DFT results

[HSE06+D3] monoclinic GaBNP [C2/m, #12], 2D form, 2-layer slab: cleavage energy = 0.4 J/m²
[r2SCAN+U] monoclinic Co2CrO5 (cobalt chromium oxide) [C2/c, #15]: quadrupole coupling size (Cr) = 31.0 MHz, highest NQR line (Cr) = 16.0 MHz
[r2SCAN+rVV10 with HSE06 band edges] RuAl(110)/LaScO3(100) (orthorhombic perovskite structure) interface: electron barrier = 1.66 eV
[PET-MAD-S 1.6+D3(BJ) (machine-learned potential)] InGaSTe [R3m], sheet, 1 layer: cleavage energy = 0.3 J/m²
[r2SCAN+U] pyroxmangite (MnSiO3): mean electron mass = 0.46 electron masses
[r2SCAN+rVV10] W(110)/HfO2(001) (tetragonal zirconia structure) interface (remark: this method failed a lab check: a work of adhesion's change between two substrates): work of separation = 2.15 J/m², work of adhesion (at most twice the metal's surface energy) = 2.15 J/m², contact angle = 117 degrees
[r2SCAN+rVV10 with HSE06 band edges] hexagonal WMoSe2S2 [P-6m2, #187], V_W defect (remark: further charges may be stable): transition level above valence band (-1/-2) = 0.60 eV, transition level below conduction band (-1/-2) = 0.66 eV
[r2SCAN] ZrSi2 on Si(110), with As segregation: interface energy = 1.10 J/m²
[r2SCAN+rVV10] monoclinic C11H16O2S5 [P2_1, #4]: energy of formation = -0.1 eV per atom
[r2SCAN] orthorhombic Ta4Mn2Si5 (tantalum manganese silicide) [Ibam, #72]: resistivity times mean free path along worst axis = 75.3 ×10⁻¹⁶ Ω m²
[r2SCAN] Pd2InSn2 [Pmmn]: volume = 21 Å³ per atom
[HSE06+BSE] tetragonal LaTaO4 (lanthanum tantalum oxide) [I4_1/amd, #141] (remark: doubtful): binding energy of the lowest direct exciton = 0.845 eV, refractive index at 589 nm with excitons = 1.998
[r2SCAN+rVV10] triclinic C16H8Br4I3S12 [P-1, #2]: mean Bader basin volume (C) = 9.7 Å³, mean Bader basin volume (H) = 6.0 Å³, mean Bader basin volume (S) = 24.1 Å³, mean Bader basin volume (I) = 45.9 Å³, mean Bader basin volume (Br) = 31.7 Å³
[r2SCAN] tetragonal ScZr2NbO (scandium zirconium niobium oxide) [P4/mmm, #123]: reflectance (450 nm) = 52 %, reflectance (550 nm) = 59 %, reflectance (633 nm) = 61 %, reflectance (650 nm) = 61 %
[r2SCAN] monoclinic BiZnF5 (bismuth zinc fluoride) [C2/c, #15]: field gradient Vzz (Bi) = 18.2 ×10²¹ V/m², field gradient's asymmetry (Bi) = 0.49, quadrupole coupling size (Bi) = 186 MHz, highest NQR line (Bi) = 30.4 MHz, field gradient Vzz (Zn) = -7.07 ×10²¹ V/m², field gradient's asymmetry (Zn) = 0.20
[SOGGA] VRuPtAu [Pmmm], +3% biaxial strain in the (100) plane, other dimensions held: density of states within about 0.2 eV of the Fermi level = 1.010 states/eV per atom, mean Fermi velocity = 2.642 10⁵ m/s, spin polarisation near the Fermi level = 51.23 %, largest spin moment on one atom = 0.914 μB, energy relative to the unstrained cell = 41.48 meV/atom, mean in-plane stress, positive in tension = 14.56 GPa
[r2SCAN with HSE06's shift] amorphous Hf47La29Ta15Si9 oxide (remark: a learned potential made the glass): calculated Tauc gap = 5.347 eV, refractive index at 633 nm = 2.005
[PBEsol] scheelite-type CaMoO4: volume = 13 Å³ per atom [experiment: volume 12.99 Å³/atom (298 K, diffraction)]
[r2SCAN] tetragonal intermetallic SrRuSn3 [I4mm, #107]: wavelength (dip in reflectance) = 410 nm, reflectance (dip in reflectance) = 41 %
[r2SCAN] hexagonal Sr3TaN3 (strontium tantalum nitride) [P6_3/m, #176]: elastic constant (C11) = 82.1 GPa, elastic constant (C12) = 66.2 GPa, elastic constant (C13) = 38.1 GPa, elastic constant (C33) = 121 GPa, elastic constant (C44) = 41.0 GPa
[LDA] rhombohedral Hf2Ta2C3 (hafnium tantalum carbide) [R-3m, #166], (10-17) surface: work function = 4.3 eV
[r2SCAN] Y4Ir3 [R-3m]: elastic constant (C11) = 166 GPa, elastic constant (C12) = 79.3 GPa, elastic constant (C13) = 85.3 GPa, elastic constant (C33) = 145 GPa, elastic constant (C44) = 58.0 GPa, elastic constant (C14) = 17.0 GPa
[r2SCAN] monoclinic Cu2MgSiTeSe3 [Cm, #8], 300 K: frequency below which heat is carried (50%) = 29 cm-1, frequency below which heat is carried (90%) = 73 cm-1
[r2SCAN] rhombohedral Ru [R-3m, #166]: states at the Fermi level = 0.82 per eV per atom
[r2SCAN+U] triclinic Sr16Cu8O23 (strontium copper oxide) [P-1, #2]: volume = 15 Å³ per atom
[r2SCAN] hexagonal SrGa2O4 (strontium gallium oxide) [P6_3, #173]: density = 4.79 g/cm³, energy above competing phases = 19 meV/atom, cohesive energy = 5.13 eV/atom
[r2SCAN] hexagonal Sc10In3Te3 (scandium indium telluride) [P-62m, #189]: log moment slope with log volume = 0.96, hydrostatic bulk modulus = 72.3 GPa
[r2SCAN+D3(BJ)] monoclinic C6H9TlF3NO [P2_1/c, #14]: shear modulus (Hill average) = 6.09 GPa, Young's modulus (Hill average) = 15.83 GPa, Poisson's ratio (Hill average) = 0.300
[r2SCAN] HfFeNi4 [F-43m]: density = 10.5 g/cm³
[r2SCAN] tetragonal intermetallic Cu3Au12Al [P4/mmm, #123]: field gradient Vzz (Al) = -0.07 ×10²¹ V/m², field gradient's asymmetry (Al) = 0.00, quadrupole coupling size (Al) = 0.236 MHz, highest NQR line (Al) = 0.071 MHz
[r2SCAN] trigonal CdAlIO6 [P-31c, #163], 600 K: frequency below which heat is carried in 100 nm grains (50%) = 85 cm-1, frequency below which heat is carried in 100 nm grains (90%) = 342 cm-1
[r2SCAN with HSE06 band edges] monoclinic Na2PdP2O7 [C2/c, #15], C_O defect, Wyckoff site 8f, x = 0.11, y = 0.22, z = 0.01, optimal growth conditions for forming this defect: formation energy with Fermi level at valence band top (charge +2) = 5.67 eV, formation energy with Fermi level at valence band top (charge +1) = 5.52 eV, formation energy with Fermi level at valence band top (charge 0) = 6.86 eV, formation energy with Fermi level at valence band top (charge -1) = 9.76 eV